First-principles data

1T-vanadium ditelluride was studied in LDA, where its density of states at the Fermi level equals 0.914 states/eV per atom, its mean Fermi velocity equals 2.967 10⁵ m/s, its largest spin moment on one atom equals 0.000 μB and its spin polarisation near the Fermi level equals 3.77 %. Na3LuBr6 in No. 14 was studied in r2SCAN+rVV10, where its density equals 4.28 g/cm³, its energy above competing phases equals 8 meV/atom and its cohesive energy equals 3.58 eV/atom. KLiSe in No. 129 (+0.75% biaxial strain in the (110) plane) was studied in PBEsol (remark: without LO-TO splitting), where its top optical phonon equals 372 cm-1. Within a symmetry test for piezoelectricity, NaLaSe2 in No. 166 is found to have a size of the longitudinal piezoelectric coefficient d along c of 0.0 pC/N, a largest coupling of a longitudinal thickness vibration of 0.0 %, a largest longitudinal piezoelectric strain coefficient of 0.0 pC/N, a largest longitudinal piezoelectric stress coefficient of 0.00 C/m², a largest transverse coefficient e31,f of a clamped film of 0.00 C/m² and a largest longitudinal piezoelectric voltage coefficient of 0 mV m/N. Within r2SCAN+rVV10, CsKH2 in P4/nmm is found to have a density of 2.55 g/cm³ and a cohesive energy of 1.84 eV/atom. CeRu3Si2 in No. 191 (no spin) was studied in r²SCAN, where its density equals 8.57 g/cm³, its cohesive energy equals 6.06 eV/atom and its states at Fermi level equals 0.811 per eV per atom. Measurements on InSb (F-43m) find a shear modulus of 22.1 GPa (isotropic average of measured elastic constants), a Young's modulus of 61.9 GPa (zincblende, isotropic polycrystal average), a C11 of 66.52 GPa, a C12 of 36.5 GPa (cubic), a C44 of 30.2 GPa (ZnS type, single crystal, adiabatic) and a Poisson's ratio of 0.27 (sphalerite). indium antimonide-I was studied in PBE, where its shear modulus (Hill average) equals 19.00 GPa, its Young's modulus (Hill average) equals 48.61 GPa, its elastic constant C11 equals 53.89 GPa, its elastic constant C12 equals 28.12 GPa, its elastic constant C44 equals 24.65 GPa and its Poisson's ratio (Hill average) equals 0.279. Within r2SCAN+rVV10, Fe2CoIr in No. 123 is found to have a volume of 12.6 Å³/atom. In the lab, NaO4I (I41/a) shows a refractive index of 1.705 (powder, at 589 nm, in the basal plane, grain immersion in white light). Within PBE, scheelite-type NaO4I in No. 88 is found to have a lowest optical phonon at the zone centre (negative if imaginary) of 83.43 cm⁻¹, a mean electronic relative permittivity of 3.115 and a long-wavelength refractive index (mean over directions) of 1.765. Within r²SCAN, KGdIrH6 in No. 216 (remark: the magnetic order is undecided) is found to have a net moment of 0.00 μB/atom. Within r²SCAN, Nb4CoSi in P4/mcc is found to have a density of 7.97 g/cm³, an energy above competing phases of 25 meV/atom, a cohesive energy of 6.20 eV/atom and a states at Fermi level of 0.87 per eV per atom. −2.5%-strained Si(111) with a mixed 2:1 H/F termination was studied in PBEsol (remark: counted from the hydrogen-terminated face), where its added surface stress equals -0.0904 N/m.